Computed values

| crystal | space group | system | experiment | functional | remark | result |
|---|---|---|---|---|---|---|
| CsLaCdBr6 | P-31c | - | - | r²SCAN+rVV10 | - | mean Bader charge (Cs) 0.87 e; mean Bader charge (La) 2.03 e; mean Bader charge (Cd) 1.11 e; mean Bader charge (Br) -0.67 e |
| Rb3Ce3NpS8 | R-3m | - | - | r²SCAN+rVV10 | - | sizes of spin moments (with spin-orbit coupling, Ce) 0.94 μB; sizes of spin moments (with spin-orbit coupling, Np) 2.86 μB; net spin moment (with spin-orbit coupling) 5.83 μB per formula unit |
| Rb3Ce2SnS6 | C2/m | - | - | r²SCAN+rVV10 | - | bulk over shear modulus 1.86; longitudinal sound speed 4.26 km/s; transverse sound speed 2.38 km/s; mean sound speed 2.65 km/s; Debye temperature 258 K; minimum lattice thermal conductivity 0.53 W/(m K) |
| (110)-oriented Au2TiAl surface | Fm-3m | top layer Au2TiAl, then Au2TiAl | - | DFT (r2SCAN) | - | work function 4.63 eV |
| ZrPt6Si4 | P-6m2 | on the lattice of ZrNi6Si4 | - | AM05 | doubtful: the average over energy may be far from the value at the Fermi level itself, and can even change the other way | density of states within about 0.4 eV of the Fermi level 0.333 states/eV per atom |
| C9H11N3O2S | P-1 | - | - | r²SCAN+rVV10 | - | hole mass (at 28° from [111]) 1.5 m_e; hole mass (at 29° from [10−1]) 8.3 m_e; hole mass (at 21° from the normal to the ac plane) 34 m_e |
| VPtGa | Cmcm | -3% uniaxial strain along [010] | - | DFT-PBEsol | - | longest distance from Pt to its first shell of neighbours 2.832 Å; mean transverse strain 1.034 % |
| huntite-type thulium aluminum borate | - | - | - | DFT (r2SCAN) | - | formation energy -3.09 eV/atom |
| AgBi2Se3Cl | P21/m | Cl_Se, site 2e at 0.2 0.25 0.66, in the growth that favours it most | - | r²SCAN+rVV10 with HSE06 band edges | - | formation energy with Fermi level in mid gap 0.06 eV |
| Ru2Ga3 | I4/mmm | - | - | DFT-PBEsol | - | lowest optical phonon at the zone centre (negative if imaginary) 111.4 cm⁻¹; resistivity from phonons at 300 K (in the basal plane) 18.43 μΩ cm; resistivity from phonons at 300 K (along c) 42.43 μΩ cm; electron-phonon coupling constant λ 0.433; electrons' mean free path at 300 K 6.739 nm |
| Pb2TiO4 | I4/mmm | at 12 GPa | - | hybrid DFT (HSE06) | - | volume 13.0 Å³/atom |
| Y6NiSe3S2 | C2/m | - | - | DFT (r2SCAN) | - | elastic constant (C44) 55.7 GPa; elastic constant (C55) 58.0 GPa; elastic constant (C66) 48.3 GPa; elastic constant (C15) -15.2 GPa; elastic constant (C25) 15.6 GPa; elastic constant (C35) -1.1 GPa |
| Ir4PdGa5 | P4/mmm | - | - | DFT (r2SCAN) | - | elastic constant (C11) 378 GPa; elastic constant (C12) 108 GPa; elastic constant (C13) 190 GPa; elastic constant (C33) 252 GPa; elastic constant (C44) 62.3 GPa; elastic constant (C66) 66.1 GPa |
| Cu2In3Sn2 | C2/m | - | - | DFT (r2SCAN) | - | volume 21.7 Å³/atom |
| YPdAl | Pnma | - | - | DFT (r2SCAN) | - | calculated band gap 0.00 eV |
| LaIrPdSn2 | P4/nmm | - | - | DFT (r2SCAN) | - | states at the Fermi level per eV per atom of its element (La 5d) 0.80; states at the Fermi level per eV per atom of its element (La 4f) 0.086; states at the Fermi level per eV per atom of its element (Ir 5d) 0.34; states at the Fermi level per eV per atom of its element (Pd 4d) 0.18; states at the Fermi level per eV per atom of its element (Sn 5s) 0.046; states at the Fermi level per eV per atom of its element (Sn 5p) 0.31 |
| Ag2SnTe2Se | Cmc21 | holes | - | r²SCAN with spin–orbit coupling | The undoped crystal's own electrons and holes change the coefficient by 10 μV/K or more up to 10¹⁹ per cm³ at 300 K, up to 10²⁰ at 600 K and up to 10²⁰ at 900 K, and the second set's often at heavier doping and lower temperature too. Those values, of which some even have their sign reversed, hang on the gap, and on giving electrons and holes the same relaxation time. r2SCAN usually makes a gap too narrow. HSE06 gives these bands a gap of 0.37 eV | Seebeck coefficient at 300 K (doping 1e+18 per cm³) -3 μV/K; Seebeck coefficient at 300 K (doping 1e+19 per cm³) 283 μV/K; Seebeck coefficient at 300 K (doping 1e+20 per cm³) 162 μV/K; Seebeck coefficient at 300 K (doping 1e+21 per cm³) 44 μV/K |
| C31H24N9O | P1 | - | - | r²SCAN+rVV10 | - | field gradient Vzz (O) -18.9 ×10²¹ V/m²; field gradient's asymmetry (O) 0.86; quadrupole coupling size (O) 11.7 MHz; highest NQR line (O) 3.17 MHz |
| VTe4 | P4/nbm | - | - | r²SCAN+rVV10 | - | sizes of spin moments (with spin-orbit coupling, V) 1.80 μB |
| ordered Mg2PdIn0.5Ga0.5 | P-6m2 | - | - | DFT (r2SCAN) | - | field gradient Vzz (In) 24.5 ×10²¹ V/m²; field gradient's asymmetry (In) 0.00; quadrupole coupling size (In) 457 MHz; highest NQR line (In) 76.2 MHz; field gradient Vzz (Ga) 12.9 ×10²¹ V/m²; field gradient's asymmetry (Ga) 0.00 |
| Fe7O8 | P-1 | - | - | r²SCAN+U | - | bulk over shear modulus 2.26; longitudinal sound speed 6.75 km/s; transverse sound speed 3.56 km/s; mean sound speed 3.98 km/s; Debye temperature 541 K; minimum lattice thermal conductivity 1.6 W/(m K) |
| cubic Cu3VS4 (110)/orthorhombic Si2N2O (110) | - | - | - | r²SCAN+rVV10 | - | shortest distance across 1.86 Å |
| α-RuP4 | P21/c | (001) surface, ending in half a plane of P over P, from the bulk band edges | - | DFT (r2SCAN) | - | surface electron affinity 4.44 eV |
| Co2NbSe3 | P21/m | - | - | r²SCAN+rVV10 | - | states at the Fermi level per eV per atom of its element (Co 3d) 0.054; states at the Fermi level per eV per atom of its element (Nb 4d) 0.062; states at the Fermi level per eV per atom of its element (Se 4p) 0.028 |
| SrMg3Ga | Cmcm | - | - | HSE12s | doubtful: the cell and its end members may not have kept one structure | energy of mixing from SrGa4 and SrMg4 in the I4/mmm structure -58.13 meV/atom |
| Ca2CeVO6 | P21/c | - | - | r²SCAN+U | - | calculated band gap 1.27 eV |
| ScMg2Pd2Ga | Pmc21 | - | - | DFT (r2SCAN) | - | mean Bader basin volume (Sc) 11.6 Å³; mean Bader basin volume (Mg) 6.9 Å³; mean Bader basin volume (Pd) 32.0 Å³; mean Bader basin volume (Ga) 18.5 Å³ |
| Heusler FeCo2Ge | Fm-3m | - | formation enthalpy -46 kJ/mol, or -0.12 eV per atom (at 298 K, by direct synthesis calorimetry) | BLYP | doubtful: it includes the strain energy of another functional's geometry | formation energy 0.01 eV/atom |
| BaRh4B | P6/mmm | - | - | DFT (r2SCAN) | - | interband ε2 (3 eV) 13; interband ε2 (5 eV) 6.7 |
| ScMgFe4 | F-43m | - | - | r²SCAN with spin–orbit coupling | - | orbital moments (spins along a, Sc) -0.003 μB; orbital moments (spins along a, Fe) 0.039 μB |
| MgPdTe | Pnma | - | - | DFT (r2SCAN) | - | calculated band gap with spin-orbit coupling 0.00 eV |
| Tb3Cu4Sn4 | Immm | - | - | DFT (r2SCAN) | - | mean interband ε2 from 800 to 2500 nm 22 |